First-principles data

Formula	Symmetry	Case	Method	Remark	Result	experiment
NiFeTeO6	P42nm	-	r2SCAN+U shifted to the HSE06 gap	-	zero-frequency electronic refractive index 2.94; ion-clamped dielectric constant 8.62; long-wavelength birefringence 0.394; 589 nm birefringence 0.521; direct absorption edge (α = 1 μm⁻¹) 1.50 eV	-
triclinic AgGaIBr₃	#1	-	r2SCAN+rVV10	-	elastic tensor component C11 17.0 GPa; elastic tensor component C12 8.7 GPa; elastic tensor component C13 12.6 GPa; elastic tensor component C22 16.1 GPa; elastic tensor component C23 11.6 GPa; elastic tensor component C33 18.7 GPa	-
orthorhombic Ba₂In₂Se₅	#61	-	optB86b-vdW	-	average volume per atom 30.6 A^3/atom	volume = 30.57 Å³/atom (diffraction)
monoclinic ordered Sr₀.₂Ca₀.₈S(100) slab	#12	17.5 Å thick layer	r2SCAN	-	calculated smallest valence-to-conduction band gap at the same k-point 1.808 eV	-
MgZnP	C2/m	-	PBEsol	-	enthalpy of formation -0.33 eV per atom	-
hexagonal SnTe₂ (tin ditelluride)	#186	-	r2SCAN+rVV10	-	enthalpy of formation -0.15 eV per atom	-
NiCo(TeO3)2	C2	-	r2SCAN+U	-	calculated bandgap energy 2.85 eV	-
tetragonal SrNbNiAs₂	#119	-	r2SCAN	-	intraband plasma frequency 2.37 eV; RMS Fermi velocity 2.54 ×10⁵ m/s; interconnect figure of merit ρλ 23.6 ×10⁻¹⁶ Ω m²; smallest principal plasma frequency 1.82 eV; ħω_p (max) 2.60 eV; ρλ product along the best axis 20.5 ×10⁻¹⁶ Ω m²	-
monoclinic Cs₃GeS₃	#12	-	r2SCAN+rVV10	-	average volume per atom 34.5 A^3/atom	-
ilmenite nickel titanate	#148	-	PET-OMATPES (a learned potential that was trained on r2SCAN), at its own relaxed structure and not DFT's	-	enthalpy of formation -2.44 eV per atom	formation enthalpy = -287.35 kcal/mol (298 K)
tetragonal Zr₆PdPt	#139	-	r2SCAN	-	imaginary dielectric function ε2 (interband only) at 3 eV 13; imaginary dielectric function ε2 (interband only) at 5 eV 10	-
tetragonal Sr₂Cu₆Ge₂P₃	#139	-	r2SCAN	-	ħω_p (intraband, unscreened) 4.04 eV; smallest principal value of unscreened ħω_p 2.55 eV; ħω of the lowest plasmon 15.52 eV; solar absorptance αs (opaque) 51 %; visible light transmittance of a 10 nm film 37 %; spectral extent of optical hyperbolicity 0.00 eV	-
tetragonal Zr₂Ni₂InSb	#122	electrons	r2SCAN with spin–orbit coupling	The undoped crystal's own electrons and holes change the coefficient by 10 μV/K or more up to 10¹⁸ per cm³ at 600 K and up to 10¹⁹ at 900 K, and the second set's often at heavier doping and lower temperature too. Those values hang on the gap, and on giving electrons and holes the same relaxation time. HSE06 gives these bands a gap of 0.58 eV	thermopower S with 1e+18 carriers/cm³ at 600 K -401 uV/K; thermopower S with 1e+19 carriers/cm³ at 600 K -449 uV/K; thermopower S with 1e+20 carriers/cm³ at 600 K -262 uV/K; thermopower S with 1e+21 carriers/cm³ at 600 K -93 uV/K	-
Ag(110) (Fm3̄m)/Bi₄Si₃O₁₂(110) (I4̄3d) interface	-	-	r2SCAN+rVV10	-	closest atomic contact across the interface 2.23 Å; dipole potential step across the interface -0.139 eV	-
hexagonal AmPd₂Au₃	#191	-	r2SCAN	-	average Bader charge of Am 1.44 e; average Bader charge of Pd -0.23 e; average Bader charge of Au -0.33 e	-
monoclinic Na₃Li₂AgCl₆	#12	-	HSE06	-	calculated smallest valence-to-conduction band separation at the same k-point 5.09 eV; calculated band gap with SOC 4.94 eV	-
Ti₅Si₃(101̄0) (P6₃/mcm)/PbS(110) (Fm3̄m) interface	-	-	r2SCAN+rVV10	-	closest atomic contact across the interface 2.35 Å	-
rhombohedral MgHfO₃ (magnesium hafnate)	#161	T/K = 600	r2SCAN	-	median free path of the heat carriers 30 nm; κ-weighted median phonon speed 3.2 km/s; τ_median of heat-conducting phonons 8.9 ps	-
tetragonal Be₂Am₂SiO₇	#113	-	r2SCAN shifted to the HSE06 gap	-	direct absorption edge (α = 1 μm⁻¹) 3.29 eV; calculated absorption onset energy minus bandgap 0.04 eV; direct absorption edge (α = 10 μm⁻¹) 3.35 eV; direct absorption coefficient at 589 nm 0.00 per μm; theoretical maximum power conversion efficiency of a 0.5 μm thick solar cell from direct absorption 2.2 %	-
orthorhombic NaAuBr₄·2H₂O	#62	-	HSE06	-	calculated bandgap energy 1.90 eV	-
tetragonal CaSc₄Pd₅	#123	-	r2SCAN	-	ħω_p (intraband, unscreened) 5.19 eV; smallest principal value of unscreened ħω_p 3.75 eV; ħω of the lowest plasmon 10.55 eV; −Re(ε)/Im(ε) at a wavelength of 633 nm 1.0; solar absorptance αs (opaque) 36 %; visible light transmittance of a 10 nm film 55 %	-
trigonal SrNbSbO₆	#163	-	r2SCAN	-	EFG tensor eigenvalue Vzz for O 5.90 ×10²¹ V/m²; asymmetry parameter of the electric field gradient at O 0.34; absolute value of the nuclear quadrupole coupling constant of oxygen 3.65 MHz; highest nuclear quadrupole resonance frequency of oxygen 1.07 MHz	-
tetragonal SrTeO₄ (strontium tellurate)	#88	-	r2SCAN	-	electron band mass 0.51 m_0	-
rhombohedral Ta₃CSe₃	#148	-	HSE06	-	calculated bandgap energy 0.00 eV	-